First-principles data

According to r2SCAN+rVV10, CdIn2Se4 in P-42m (at 600 K) has a lattice contribution to the thermal conductivity along a within one grain of size 100 nm of 1.6 W m⁻¹ K⁻¹, a b-axis κ_ph within one 100 nm crystallite of 1.6 W m⁻¹ K⁻¹ and a κ_L along c in a single 100 nm grain of 1.0 W m⁻¹ K⁻¹. According to HSE06, a (010) slab of monoclinic palladium nickel germanide (PdNi2Ge2) in #6 (5.5 Å thin film) has a D(E) averaged from about 0.2 eV below to about 0.2 eV above E_F of 0.458 states/eV per atom. According to r2SCAN+rVV10, Ge39As31Te30 glass (at.%) (remark: a learned potential made the glass) has a mass density ρ_m of 5.309 g/cc, a Young's modulus (Y) of 33.151 GPa, a CN_avg of 3.113, a bond length averaged over all bonds of 2.572 Å and an energy of formation of 0.090 eV per atom. According to perturbation theory (r2SCAN), orthorhombic zirconium tin telluride (ZrSnTe4) in #36 has an electronic dielectric constant supplied to AMSET of 11.5. At the PET-OMAD-S (machine-learned potential) level, rhombohedral lead magnesium tin telluride (Pb3MgSnTe5) in #160 shows a volume per atom of 31.4 Å^3/atom. At the r2SCAN level, Ag6ZnGa5 in C2/m shows a main component V_zz of the EFG tensor at Zn of -3.46 ×10²¹ V/m², an electric field gradient asymmetry η at the zinc nucleus of 0.58, an absolute value of the nuclear quadrupole coupling constant of zinc of 10.2 MHz and a frequency of the uppermost Zn NQR line of 2.90 MHz. At the r2SCAN level, tetragonal Cr-Fe-Rh compound CrFeRh2 in #119 shows a nearest-neighbour Cr–Rh distance of 2.65 Å and a nearest-neighbour Fe–Rh distance of 2.65 Å. Experimentally, GaP0.8As0.2 (alloy, F-43m) has a band gap of 2.2 eV (300 K). According to PBEsol+SOC, tetragonal ordered GaP0.8As0.2 in #82 has a computed bandgap of 1.38 eV. According to r2SCAN, MgNi2P in Pnma has a main component V_zz of the EFG tensor at Mg of -0.64 ×10²¹ V/m², an electric field gradient asymmetry η at the magnesium nucleus of 0.99, an absolute value of the nuclear quadrupole coupling constant of magnesium of 3.07 MHz, a frequency of the uppermost Mg NQR line of 0.812 MHz, a main component V_zz of the EFG tensor at Ni of -2.55 ×10²¹ V/m² and an electric field gradient asymmetry η at the nickel nucleus of 0.43. According to r2SCAN+rVV10, tetragonal Cs2PaI5F in #107 has an E_hull of 48 meV/atom, a cohesive energy of 3.71 eV per atom, a mass per unit volume of 4.72 g/cc and a heat of formation with spin-orbit effects included of -1.854 eV per atom. According to r2SCAN, monoclinic calcium rhodium fluoride (Ca2RhF8) in #12 has an E_form of -3.10 eV per atom. When BaLa2ZnO5 (I4/mcm) is measured, the volume is 15.37 Å³/atom (diffraction). According to r2SCAN+rVV10, tetragonal barium lanthanum zinc oxide (BaLa2ZnO5) in #140 has a volume per atom of 15.2 Å^3/atom. At the r2SCAN+rVV10 level, a film of orthorhombic CuSe2(010) on monoclinic BiS2(110) (remark: this method failed a lab check: work of separation) shows a work of separation of 0.35 J/m². According to r2SCAN+rVV10, hexagonal rubidium americium telluride (RbAmTe2) in #194 has a computed bandgap of 0.00 eV. According to r2SCAN, Cs2RbCoH6 in Fm-3m has an E_hull of 0.0 meV/atom, a cohesive energy of 2.36 eV per atom and a mass per unit volume of 4.10 g/cc. At the r2SCAN level, orthorhombic Si16BC14N (121) in #25 (remark: may be polar) shows a surface energy γ of 3.07 J/m².